Calculated properties

Sc₂MgSe₄ [No. 160] by LDA → calculated VBM–CBM gap 0.46 eV; vs expt.: Sc2MgSe4 (Fd-3m): band gap 2.3 eV (powder, optical absorption)